DFT results

crystal  symmetry  system  experiment  functional  remark  result
U3Ga5  Cmmm  Ge substituting for Ga (site 2 of 3), 5% Ge  -  HSE06  -  near-Fermi-level density of states (DOS, window half-width ≈ 0.4 eV) 0.785 states/eV per atom
C₁₈H₁₂N₆NiS₄  #2  pressure: 3 GPa  C18H12N6NiS4 (P-1) at ambient pressure: volume = 12.44 Å³/atom (100 K, diffraction)  rVV10  doubtful: the cell isn't fully relaxed  volume 10.9 Å3/atom